{"formula": "Sn3CoCd4Ag8Se12S4", "sg": "No. 8", "xc": "r2SCAN+rVV10", "volume [Å³ per atom]": 25.9}
{"formula": "Pd6LaP4", "sg": "No. 187", "xc": "r2SCAN", "volume [Å³ per atom]": 15.9}
{"formula": "IrLa6O12", "sg": "No. 148", "xc": "r2SCAN", "volume [Å³ per atom]": 16.0}
{"formula": "brannerite-type manganese(II) metavanadate", "sg": "No. 12", "xc": "r2SCAN+U", "volume [Å³ per atom]": 11.3, "measured": "volume 11.39 Å³/atom (diffraction)"}
{"formula": "CuNiSb2", "sg": "No. 164", "xc": "r2SCAN", "volume [Å³ per atom]": 18.3, "measured": "volume 18.26 Å³/atom (diffraction)"}
{"formula": "cuprite dicopper oxide", "xc": "HISS", "volume [Å³ per atom]": 13.0, "measured": "volume 12.96 Å³/atom (diffraction)"}
{"formula": "Sr3Ce2HfN6", "sg": "C2/m", "xc": "r2SCAN", "volume [Å³ per atom]": 16.1}
{"formula": "PbCdGeO4", "sg": "No. 26", "case": "+0.8% isotropic strain within the (100) plane", "xc": "PBEsol", "volume [Å³ per atom]": 14.0}
{"formula": "Tl2HgSe2", "sg": "Pbam", "xc": "r2SCAN+rVV10", "volume [Å³ per atom]": 29.7}
{"formula": "RhNb14Ta", "sg": "No. 123", "xc": "r2SCAN", "volume [Å³ per atom]": 17.7}
{"formula": "Ta2Mo3Te10", "sg": "C2/m", "xc": "r2SCAN+D4", "volume [Å³ per atom]": 26.5}
{"formula": "rocksalt barium monoselenide", "sg": "No. 225", "xc": "revTPSS", "volume [Å³ per atom]": 36.5, "measured": "volume 35.94 Å³/atom (diffraction)"}